HSE06 gives Cu2Rb3Cl9 [R-3c, rhombohedral] a calculated electronic band gap of 1.72 eV.

r²SCAN predicts that PbSnRh10 [Cmmm, orthorhombic] (1 + 1 superlattice) has a calculated electronic band gap of 0.00 eV.

HSE06 gives C18H20Cd2N10O12 [P-1] a calculated electronic band gap of 4.13 eV.

HSE06 predicts that K2Cd(SeO3)2 [R-3m] has a calculated electronic band gap of 5.47 eV. In the lab, K2Cd(SeO3)2 (R-3m) shows a band gap of 4.77 eV (powder, UV-vis diffuse reflectance).